| crystal | symmetry | case | theory | calculated band gap [eV] | experiment |
|---|---|---|---|---|---|
| Nb4ZnSiC2 | P-6m2 | on the lattice of Nb4ZnAlC2 | HSE | 0.0 | - |
| trigonal Pb3SSe2 | P-3m1, #164 | - | HSE | 0.8 | - |
| Sc5InN6 | P-3m1 | - | HSE | 1.4 | - |
| orthorhombic TiZnZr4 | Cmmm, #65 | - | GGA-PBEsol | 0.0 | - |
| tetragonal BaS5Sr4 | I4/mmm, #139 | - | DD-RSH-CAM | 4.1 | - |
| half-Heusler AlGeLi | - | - | HSE | 0.4 | - |
| rhombohedral CeCs3La3S8 | R-3m, #166 | - | HSE | 2.5 | - |
| triclinic C11H9BrCl2O2 | P-1, #2 | - | HSE | 3.5 | - |
| Sc2Rh4GaAl | P4/mmm | - | r²SCAN | 0.0 | - |
| rhombohedral CdIInSe | R3m, #160 | - | HSE | 1.6 | - |
| cubic NbO6ScYb2 | Fm-3m, #225 | - | HSE | 1.9 | - |
| Mo3W | Pm-3n | - | HSE | 0.0 | - |
| monoclinic Al2CuMo4Nb | Pm, #6 | - | HSE | 0.0 | - |
| monoclinic Ca2Fe3MnO12Sr2 | Pm, #6 | - | HSE | 0.0 | - |
| WMoS4 | P-6m2 | - | HSE | 1.3 | WMoS4 (alloy, P63/mmc): band gap 1.4 eV (photoluminescence at ambient conditions) |
| trigonal Al4Co2O9 | P-3c1, #165 | - | GW (G0W0 from r2SCAN) | 3.6 | - |
| cubic O3Sc2 | - | - | HSE | 5.7 | band gap 6.0 eV (cubic) |
| monoclinic Al2CaO4 | P21/m, #11 | +1.6% (001) biaxial strain | DSH | 8.7 | - |
| triclinic C18H14O2Se2 | P-1, #2 | - | rVV10 | 0.6 | - |
| triclinic BaFSbSe2 | P-1, #2 | - | HSE | 1.9 | - |
| CuIn4 | Im-3m | - | HSE | 0.0 | - |
| orthorhombic BaO6PbTi2 | Amm2, #38 | - | DD-r2SCANH with spin-orbit coupling | 3.6 | - |
| monoclinic Br4Li2Sn | C2/m, #12 | - | HSE | 3.0 | - |
| C10H14O4Pt | P-1 | - | GGA-PBEsol | 2.3 | - |
| (010) monoclinic BaCuSe3Y surface | P21/m, #11 | d_slab = 4.1 Å | HSE | 2.9 | - |
| Al2B4As3PSb2 | Cm | -1.5% uniaxial strain along [010] | HSE | 0.9 | - |
| hexagonal Zn2Zr | P-62m, #189 | - | HSE | 0.0 | Zn2Zr (Fd-3m): band gap 0 eV (a metal, no gap) |
| cubic CaCr2Cu3O12Sb2 | Pn-3, #201 | - | r2SCAN+U | 1.6 | - |
| tetragonal PPt5Sc | P4/mmm, #123 | - | HSE | 0.0 | - |
| tetragonal Al2InNP2 | I-4m2, #119 | - | HSE | 1.0 | - |
| GeCl2 | C2/c | - | r2SCAN+rVV10 | 2.4 | - |
| C8H14N2O7S2 | P2/c | - | HSE | 4.9 | - |